First-principles data

Crystal & Symmetry & System & Functional & Remark & Result \\
\hline
ordered Rb$_{2}$AuAs$_{0.5}$P$_{0.5}$ & Amm2 & - & r2SCAN+rVV10 & - & computed smallest valence-to-conduction band separation at the same k-point 1.14 eV; computed SOC-corrected band gap 1.06 eV \\
CeBaO$_{3}$ & Pnma & - & r²SCAN & - & elastic stiffness C11 182 GPa; elastic stiffness C12 73.5 GPa; elastic stiffness C13 93.0 GPa; elastic stiffness C22 188 GPa; elastic stiffness C23 93.5 GPa; elastic stiffness C33 194 GPa \\
CdIn4P4S & R3m & - & r2SCAN+rVV10 & - & vibrational free energy at 50 K 36 meV/atom; vibrational free energy at 100 K 32 meV/atom; vibrational free energy at 200 K 12 meV/atom; vibrational free energy at 298 K -17 meV/atom; vibrational free energy at 600 K -149 meV/atom; vibrational free energy at 1000 K -383 meV/atom \\
WZnMg$_{2}$N$_{4}$ & I$\bar{4}$2m & - & r²SCAN & signs depend on the cell's orientation & EO coefficient r41 1.47 pm/V; EO coefficient r63 0.99 pm/V \\
GaIr$_{3}$La$_{2}$Ge$_{4}$ & P$\bar{4}$m2 & - & r²SCAN & - & mean Bader basin volume V$_{Bader}$ of La 20.8 Å3; mean Bader basin volume V$_{Bader}$ of Ir 23.1 Å3; mean Bader basin volume V$_{Bader}$ of Ga 16.2 Å3; mean Bader basin volume V$_{Bader}$ of Ge 16.1 Å3 \\
Al$_{8}$Sr$_{14}$Ge$_{3}$ (10$\bar{1}$1) & R$\bar{3}$ & top layer Sr$_{2}$Al (out of Sr$_{3}$Al$_{2}$), then Al, from the bulk band edges & r²SCAN & - & VBM depth below vacuum 3.02 eV \\
lakargiite (ZrCaO$_{3}$) & - & - & a hybrid's calculation of manganese's light (HSE06 ΔSCF on r2SCAN+U's structure, scaled to measurement) & - & E$_{em}$(Mn²⁺) 1.882 eV \\
ZnSiF$_{6}$ & R$\bar{3}$ & - & GW (G0W0 from r2SCAN) & - & computed smallest valence-to-conduction band separation at the same k-point 11.54 eV; quasiparticle residue at the top of the valence band 0.83; Z factor at the conduction band edge 0.89; computed SOC-corrected band gap 11.34 eV; computed smallest same-k valence-to-conduction gap with SOC 11.53 eV \\
InZnAuBa (11$\bar{2}$0) & R3m & 11.4 Å film & optPBE-vdW & doubtful: it includes the strain energy of another functional's geometry & specific surface energy 0.61 J m⁻² \\
ordered Hf$_{0.5}$Zr$_{0.5}$S$_{0.5}$Se$_{1.5}$ & Pm & - & r2SCAN0 & - & computed energy gap 2.08 eV \\
Nb3W2Mo & Amm2 & - & r²SCAN & - & atomic volume 16.7 Å³/atom \\
tetragonal MnF$_{2}$(101)/tetragonal FeF$_{2}$(101) interface, coincidence cell 2 & - & - & r2SCAN+rVV10 with HSE06 band edges & - & ΔE$_{v}$ (MnF$_{2}$ relative to FeF$_{2}$) -1.19 eV; ΔE$_{c}$ (MnF$_{2}$ relative to FeF$_{2}$) -0.0830 eV \\